DFT results

r²SCAN predicts that Zr2Co2Ge (space group C2/c) has a volume per atom of 15.8 A^3/atom. BLYP gives LaCo2Ga5 (space group Immm) a volume per atom of 18.5 A^3/atom. PET-OMat-S (machine-learned potential) gives Ti2Au3 (space group Cmcm) a volume per atom of 17.2 A^3/atom. r²SCAN gives ordered ZrSb0.5P0.5 (space group P6_3/mmc) a volume per atom of 21.3 A^3/atom. LDA gives HgZn2S2Se (space group P3m1) a volume per atom of 21.3 A^3/atom. r²SCAN predicts that Y2Pt2In3 (space group C2/m) has a volume per atom of 22.1 A^3/atom. r²SCAN+U predicts that RuV2O5 (space group Cc) has a volume per atom of 10.2 A^3/atom. LDA predicts that C3IN (space group P21/m) (at 1.5 GPa) has a volume per atom of 17.5 A^3/atom. PET-OMat-S (machine-learned potential) predicts that LuYRu2Si2 (space group P4mm) has a volume per atom of 19.0 A^3/atom. r²SCAN predicts that Zr3ScAu4 (space group I4mm) has a volume per atom of 19.9 A^3/atom. r²SCAN+U predicts that CeNp3O8 (space group Cmmm) has a volume per atom of 13.4 A^3/atom. r²SCAN gives Hf4AlGeC2 (space group P-6m2) a volume per atom of 16.2 A^3/atom. r²SCAN predicts that Co4Ni7Ir (space group P-1) has a volume per atom of 11.0 A^3/atom. r²SCAN predicts that Ca2BN2F (space group Pnma) has a volume per atom of 13.8 A^3/atom. Measurements on Ca2BN2F (Pnma) find a volume of 13.91 Å³/atom (diffraction). HSE06 gives ordered Cd0.125Zn0.875Se (space group F-43m) a volume per atom of 23.9 A^3/atom. MACE-MPA-0+D3(BJ) (machine-learned potential) gives arsenic sulfoiodide (space group C2/m) a volume per atom of 27.6 A^3/atom. MACE-MPA-0+D3(BJ) (machine-learned potential) predicts that aluminum orthoniobate (space group Cmmm) (-3% uniaxial strain along [100]) has a volume per atom of 10.3 A^3/atom. r²SCAN+D4 predicts that germanium monoarsenide (space group P-3m1) has a volume per atom of 24.1 A^3/atom. r²SCAN+rVV10 gives Ga2TeSe2 (space group Cc) a volume per atom of 26.5 A^3/atom. Measurements on Ga2TeSe2 (I41md) find a volume of 28.26 Å³/atom (diffraction). r²SCAN predicts that Sr5In4 (space group C2/m) has a volume per atom of 37.5 A^3/atom. rev-vdW-DF2 predicts that ZrNb3Se8 (space group R-3m) (-1.2% biaxial strain in the (0001) plane) has a volume per atom of 22.6 A^3/atom. GGA-PBEsol gives beta-SrCN2 (space group R-3m) a volume per atom of 16.9 A^3/atom. Experimentally, it has a volume of 17.12 Å³/atom (293 K, diffraction). r²SCAN+U predicts that mozartite CaMnSiO4(OH) has a volume per atom of 10.3 A^3/atom. In the lab, CaMnSiO4(OH) (P212121) shows a volume of 10.16 Å³/atom (100 K, diffraction). rVV10 predicts that β-gallium monosulfide (space group P6_3/mmc) has a volume per atom of 22.4 A^3/atom. In experiments on GaS (P63/mmc), the volume is 21.57 Å³/atom (diffraction). GGA-PBEsol gives ZnO (space group P63mc) a volume per atom of 11.8 A^3/atom. r²SCAN gives Th2Ni3 (space group Cmcm) a volume per atom of 19.5 A^3/atom. r²SCAN gives Bi4GeTe7 (space group P-3m1) a volume per atom of 34.8 A^3/atom. r²SCAN predicts that La5CuS8 (space group I-4) has a volume per atom of 23.5 A^3/atom. rVV10 predicts that C14H8S2 (space group P2_1/c) has a volume per atom of 10.8 A^3/atom. r²SCAN+SOC gives LaCu2SnGe (space group I4mm) a volume per atom of 19.9 A^3/atom. r²SCAN+rVV10 predicts that C13H15NO3 (space group P-1) has a volume per atom of 8.6 A^3/atom. r²SCAN gives AgCu6VMo5O24 (space group P1) a volume per atom of 13.9 A^3/atom.